Computed values

According to HSE06 + spin-orbit coupling, holes in the valence band of Tl2SnO3 [#62] has a S (300 K, doping 1e+18 cm⁻³) of 579 μV K⁻¹, a S (300 K, doping 1e+19 cm⁻³) of 380 μV K⁻¹, a S (300 K, doping 1e+20 cm⁻³) of 182 μV K⁻¹ and a S (300 K, doping 1e+21 cm⁻³) of 18 μV K⁻¹.
At the r²SCAN level, a (0001)-oriented α-Zr surface shows an E_vac − EF of 4.24 eV. In the lab, Zr (P63/mmc) shows a work function of 4.05 eV (photoelectric measurement).
At the PBEsol level, Cr2NbWN4 [#156] (ε_biax = +1.6% in the (0001) plane, all other strains zero) shows a density of states within about 0.2 eV of the Fermi energy of 0.438 states/eV per atom, an energy difference ΔE with respect to the unstrained lattice of 10.63 meV per atom and a direction-averaged in-plane stress σip (positive for tension) of 9.734 GPa.
According to r²SCAN + spin-orbit coupling, Ag3SF [#146] (remark: The undoped crystal's own electrons and holes change the coefficient by 10 μV/K or more up to 10¹⁸ per cm³ at 600 K and up to 10¹⁹ at 900 K, and the second set's often at heavier doping and lower temperature too. Those values, of which some even have their sign reversed, hang on the gap, and on giving electrons and holes the same relaxation time. r2SCAN usually makes a gap too narrow. HSE06 gives these bands a gap of 1.43 eV) has a S (undoped, τ ∝ 1/DOS, 600 K) of -551 μV K⁻¹ and a S (undoped, τ ∝ 1/DOS, 900 K) of -366 μV K⁻¹.
At the r²SCAN level, Sc3Ru [#71] shows a Drude plasma energy ħΩ_p of 3.52 eV, a root mean square (RMS) electron velocity on the Fermi surface of 3.39 ×10⁵ m/s, a ρ0λ product of 13.9 ×10⁻¹⁶ Ω m², a ħω_p,min of 2.83 eV, a maximum Drude plasma frequency of 3.95 eV and a ρλ product along the best axis of 10.5 ×10⁻¹⁶ Ω m².
At the SG4 level, a (110)-oriented Y8RuCu2 surface [#12] (film thickness 9.6 Å) (remark: doubtful: it includes the strain energy of another functional's geometry) shows a specific surface energy of 1.19 J/m^2.
At the r²SCAN+rVV10 level, Cs3Y2ScS6 [C2/m] shows an average volume per atom of 27.6 Å³/atom.
At the r²SCAN level, Ba4Zn3Ga5 [P-6m2] shows a formation energy of -0.43 eV/atom.
According to r²SCAN+U+rVV10, CoMn2Br6 [#12] has a calculated minimum direct band gap of 2.22 eV.
At the r²SCAN level, a (001)-oriented Ba4MgSi2N6 surface [#70] (Ba-terminated, with Ba and 2 N beneath, from the bulk band edges) (remark: The ionisation energy lies outside the usual range, so it may be wrong) shows an E_vac − E_VBM of 1.34 eV.
At the r²SCAN+rVV10 level, orthorhombic YAlO3(001) covered by cubic Fe4N(110) (remark: this method failed a lab check: work of separation) shows an interface separation energy of 2.26 J/m^2.
At the r²SCAN level, AlGaAs2(001) covered by PdH shows an interfacial energy of 0.22 J/m^2.
At the r²SCAN level, Hf2MoPd [#123] shows a density of states within about 0.2 eV of the Fermi energy of 0.619 states/eV per atom and a mean carrier speed at the Fermi energy of 4.416 10⁵ m/s.
According to r²SCAN+rVV10, tetragonal HgCdTe2(100) [zincblende (110)] covered by cubic SiGe(110) has an interface separation energy of 1.22 J/m^2 and a shortest film–substrate distance of 2.48 Å.
According to r²SCAN, Fe14CoGa [#65] has a bulk elastic modulus of 175 GPa.
According to r²SCAN shifted to the HSE06 gap, CuNbO3 [R-3c] has a calculated onset–gap separation (E_onset − E_gap) of 0.18 eV, a photon energy at which the direct absorption coefficient reaches 10 μm⁻¹ of 1.70 eV, an absorption coefficient at 589 nm from direct transitions of 19 per μm and an ideal solar cell efficiency for a 0.5 μm thick absorber with direct absorption only of 27.0 %.